With r2SCAN, we obtain for ReN$_{2}$ (#14) a density of 13.25 g/cm³, an energy above competing phases of 89 meV/atom, a cohesive energy of 5.67 eV/atom and a states at Fermi level of 0.03 per eV per atom.
With PBEsol, we obtain for CdAlInSe4 (I-4) an elastic constant C33 of 48.48 GPa, an elastic constant C44 of 25.26 GPa, a highest zone-centre vibration of the computed cell of 365.0 cm⁻¹, an energy of mixing from CdAl2Se4 and CdIn2Se4 in the I-4 structure of -1.454 meV/atom, a Poisson's ratio (Hill average) of 0.266 and a longitudinal speed of sound in a polycrystal of 3.358 km/s.
In the lab, GeTe (R3m) shows a formation enthalpy of -7.8 kcal/mol (298 K). Calculations on cubic GeTe with optB86b-vdW yield a formation energy of -0.09 eV/atom.
With WC, we obtain for BiIn2 (Fm-3m) a density of states within about 0.2 eV of the Fermi level of 0.673 states/eV per atom and a mean Fermi velocity of 5.690 10⁵ m/s.
Calculations on Ti$_{3}$InB$_{4}$ (#187) with PBE yield a shear modulus of 147 GPa and a Young's modulus of 344 GPa.
With r2SCAN, we obtain for P$_{2}$Se$_{2}$S (#1) an electronic permittivity of 6.63.
Calculations on Tl$_{2}$CrBr$_{4}$ (#123) with r²SCAN+U+rVV10 yield a net magnetic moment of 0.00 μB/atom.
Calculations on Li$_{5}$Ir$_{2}$ (#127) with r²SCAN+rVV10 yield a volume of 14.7 Å³/atom.
Calculations on YFe$_{4}$Ge$_{2}$ (#136) (ISPIN = 1) with r2SCAN yield a density of 7.94 g/cm³, a cohesive energy of 4.28 eV/atom and a states at Fermi level of 1.651 per eV per atom.
Experimentally, YNiSb (F-43m) at ambient pressure has a volume of 20.96 Å³/atom (diffraction). With BLYP, we obtain for half-Heusler YNiSb (at 3 GPa) a volume of 21.8 Å³/atom.
With MACE-MPA-0 (machine-learned potential), we obtain for ordered Sn$_{0.75}$Si$_{0.25}$O$_{2}$ (#71) (remark: without LO-TO splitting) a highest zone-center phonon frequency of 772 cm-1.
Calculations on β-Sn (I41/amd) (at 6 GPa) with r2SCAN yield a resistivity times mean free path, ρλ (in the basal plane) of 8.029 10⁻¹⁶ Ω m² and a resistivity times mean free path, ρλ (along c) of 8.937 10⁻¹⁶ Ω m².
With HSE06, we obtain for zinc-blende BePo a volume of 24.9 Å³/atom.
With r2SCAN, we obtain for SrNi$_{2}$Si (#59) a volume of 18.3 Å³/atom.
With r²SCAN+U, we obtain for MnCr$_{2}$NbO$_{8}$ (#44) a density of 5.19 g/cm³, an energy above competing phases of 25 meV/atom and a states at Fermi level of 0.11 per eV per atom.
Calculations on Li$_{11}$P$_{2}$S$_{9}$Cl$_{3}$ (#1) with HSE06 yield a calculated least direct gap of 3.43 eV.
Calculations on dolomite-type BaTi(BO3)2 (R-3) with r2SCAN yield a formation energy of -3.05 eV/atom.
Measurements on unstrained PtSn (P63/mmc) find a volume of 19.78 Å³/atom (diffraction). With CHGNet 0.3.0 (machine-learned potential), we obtain for NiAs-type PtSn (P63/mmc) (-1.2% biaxial strain in the (0001) plane) (remark: doubtful: it relaxed to a cell whose proportions differ from the given one's by over 8%) a volume of 20.6 Å³/atom.
With r2SCAN, we obtain for VW2MoC4 (Pmm2) a lowest optical phonon at the zone centre (negative if imaginary) of 169.2 cm⁻¹.
When LiCl (Fm-3m) is measured, the band gap is 9.5 eV (approximate, exciton absorption not clearly separated, optical absorption). Calculations on rock-salt LiCl (#225) with r²SCAN+rVV10 yield a calculated band gap of 7.34 eV.
Calculations on Sr$_{2}$Mg(BO$_{3}$)$_{2}$ (#12) with r²SCAN+rVV10 yield a shear modulus of 56 GPa and a Young's modulus of 144 GPa.
Calculations on Er$_{3}$Cu$_{3}$Sb$_{4}$ (#220) with HSE06 (remark: 4f levels left out) yield a calculated band gap of 0.65 eV.
Experimentally, SrO (Fm-3m) at ambient pressure has a highest zone-centre phonon of 224.2 cm⁻¹ (TO mode). Calculations on rock-salt SrO (Fm-3m) (at 12 GPa) with PBE (remark: without LO-TO splitting) yield a highest zone-center phonon frequency of 256 cm-1.
Calculations on ordered NbBr$_{3.5}$Cl$_{0.5}$ (#9) with r²SCAN+D4 yield a density of 4.57 g/cm³ and an energy above competing phases of 50 meV/atom.